When Sc2HfRu3Si3 in Amm2 is calculated with r²SCAN (remark: metallic, and in good metals electrons carry most of the heat), the κ<sub>el</sub> at 300 K from the Wiedemann–Franz relation is 13 W m-1 K-1, the ratio of bulk modulus to shear modulus is 1.68, the longitudinal sound velocity is 6.44 km/s, the v<sub>t</sub> is 3.71 km/s, the Debye sound velocity v<sub>D</sub> is 4.12 km/s, the Debye temp. is 493 K and the lower limit of lattice thermal conductivity is 1.2 W m-1 K-1. We ran r2SCAN+rVV10 with HSE06 band edges on 1L-SrFI/1L-HfS<sub>2</sub> (remark: this method failed a lab check: barrier for holes) and found that its valence band offset of HfS<sub>2</sub> with respect to SrFI is 0.323 eV. When orthorhombic barium palladium antimonide (Ba<sub>3</sub>Pd<sub>2</sub>Sb<sub>3</sub>) in #63 is calculated with r2SCAN+rVV10, the reflectivity at 450 nm is 36 %, the reflectivity at 550 nm is 31 %, the reflectivity at 633 nm is 31 % and the reflectivity at 650 nm is 30 %. When orthorhombic lithium tantalum nitride (Li<sub>4</sub>TaN<sub>3</sub>) in #73 (at T = 600 K) is calculated with r²SCAN, the lattice thermal conductivity is 3.3 W m-1 K-1, the k<sub>L</sub> (no isotope scattering) is 3.3 W m-1 K-1, the lattice thermal conductivity at a grain size of 100 nm is 2.7 W m-1 K-1, the lattice thermal diffusivity α<sub>L</sub> is 0.92 mm²/s, the volumetric heat capacity at constant volume is 3.60 MJ/(m³ K) and the heat-capacity-weighted anharmonic linewidth (% of frequency) is 4.2. When rhombohedral C3 Lu2 N6 in #167 is calculated with r²SCAN, the electron DOS mass m<sub>de</sub> is 6.5 m_e, the conduction-band effective DOS at 300 K is 4.1e+20 cm^-3, the E<sub>CB2</sub> − E<sub>CB1</sub> is 0.01 eV, the effective mass of a hole (m*<sub>h</sub>) is 2.1 m_e, the m<sub>dh</sub>* is 7.8 m_e and the effective density of states for holes at T = 300 K is 5.5e+20 cm^-3. We ran HSE06+D3 on orthorhombic cadmium tin zinc oxide (CdSn<sub>2</sub>ZnO<sub>4</sub>) in #44 (in the MgSn<sub>2</sub>ZnO<sub>4</sub> lattice) and found that its ⟨d<sub>NN</sub>⟩ is 2.080 angstrom and its mean distance between the cadmium site and the 4 closest atoms is 2.223 angstrom. We ran PBEsol on the (100) surface plane of tetragonal strontium palladium zinc germanide (SrPdZnGe<sub>2</sub>) in #119 (film thickness 6.4 Å) and found that its computed VBM–CBM gap is 0.00 eV. We ran r²SCAN on rhombohedral Ba1 La1 N1 O1 in #160 and found that its m<sub>e</sub>* (∥ ab) is 0.65 m_e and its electron effective mass m<sub>e</sub>* along the c direction is 0.66 m_e. When Al2SbAs in C2 is calculated with G₀W₀@r2SCAN (with r2SCAN's spin-orbit coupling added), the computed lowest direct G₀W₀ quasiparticle gap including SOC is 1.92 eV and the lowest direct bandgap relative to the fundamental bandgap (one-shot GW with spin-orbit interaction) is 0.02 eV. When a random mixed crystal of AgGa<sub>0.367</sub>In<sub>0.633</sub>O<sub>2</sub> in #166 is calculated with r²SCAN, the alloy formation energy relative to the end members is 19.4 meV atom⁻¹, the alloy interaction parameter is 0.335 eV per shared site, the density is 7.23 g/cc and the volume expansion relative to Vegard's rule is -0.1 %. When monoclinic platinum arsenide (Pt<sub>2</sub>As) in #12 is calculated with r²SCAN, the shortest Pt–As bond length is 2.42 angstrom. We ran r²SCAN on Sc4GeC2S in P-6m2 and found that its CIELAB lightness L* is 73, its CIE 1976 a* coordinate is -2, its b* coordinate in CIELAB colour space is 8 and its CIELAB chroma C* is 8. We ran r2SCAN+rVV10 on orthorhombic bismuth sulfide (BiS<sub>2</sub>) in #36 and found that its K<sub>0</sub> is 39 GPa. When BiS2 (monoclinic high-pressure phase, C2/m) is measured, the bulk modulus is 35.5 GPa (powder XRD in diamond anvil cell). We ran r2SCAN, from the Fermi surface on trigonal hafnium telluride (HfTe<sub>2</sub>) in #164 and found that its r2SCAN mean plasma frequency ω<sub>p</sub> is 2.12 eV. When monoclinic Ba<sub>6</sub>IrPd intermetallic in #12 is calculated with r2SCAN+rVV10, the elastic stiffness constant C<sub>11</sub> is 31.8 GPa, the elastic stiffness constant C<sub>12</sub> is 5.9 GPa, the elastic stiffness constant C<sub>13</sub> is 11.1 GPa, the elastic stiffness constant C<sub>22</sub> is 17.4 GPa, the elastic stiffness constant C<sub>23</sub> is 5.9 GPa and the elastic stiffness constant C<sub>33</sub> is 29.6 GPa. When tetragonal HfCrGa₅ in P4/mmm, No. 123 is calculated with r²SCAN, the magnitude of C<sub>Q</sub>(Cr) is 0.912 MHz and the highest-frequency Cr NQR line is 0.456 MHz. We ran r²SCAN on hexagonal niobium phosphide (NbP) in #187 and found that its percent change in lattice parameter a per 1% change in volume is 0.42 and its relative change in cell parameter c (%) for a relative volume change of 1% is 0.16. When monoclinic C<sub>4</sub>H<sub>6</sub>O<sub>3</sub> in #14 is calculated with r2SCAN+rVV10, the effective mass of electrons is 2.70 m_e. When monoclinic cadmium beryllium telluride (CdBeTe<sub>2</sub>) in #8 is calculated with r2SCAN and r2SCAN+rVV10 (remark: signs depend on the cell's orientation), the linear electrooptic coefficient r11 (electronic only) is -2.39 pm/V, the linear electrooptic coefficient r42 (electronic only) is 1.65 pm/V, the linear electrooptic coefficient r31 (electronic only) is 1.49 pm/V, the linear electrooptic coefficient r33 (electronic only) is -1.43 pm/V, the linear electrooptic coefficient r53 (electronic only) is 1.58 pm/V and the linear electrooptic coefficient r23 (electronic only) is 1.75 pm/V. We ran r²SCAN on triclinic Cs2 Ge1 Li2 O4 in #2 (remark: without LO-TO splitting) and found that its highest-frequency Γ mode without LO–TO splitting is 756 1/cm. When orthorhombic lanthanum tin nitride (La<sub>7</sub>Sn<sub>3</sub>N<sub>2</sub>) in #65 is calculated with r²SCAN, the K<sub>0</sub> is 60 GPa. We ran r²SCAN on monoclinic Al1 O4 P1 in #4 and found that its high-frequency relative permittivity is 2.09, its min ω<sub>opt</sub>(Γ) is 45 1/cm and its maximum phonon frequency ω<sub>max</sub> at Γ (with NAC) is 1282 1/cm. When Al1 O4 P1 (P3221) is measured, the electronic permittivity is 2.32 (in the basal plane, optical value quoted from Weber's handbook). We ran HSE06+BSE on tetragonal As1 La1 O4 in #141 (remark: doubtful) and found that its lowest direct exciton binding energy is 0.879 eV and its n(589 nm) with excitonic effects is 1.897. When tetragonal Zr<sub>2</sub>NbGa intermetallic in #123 is calculated with r²SCAN, the ΔH<sub>f</sub> is -0.29 eV per atom.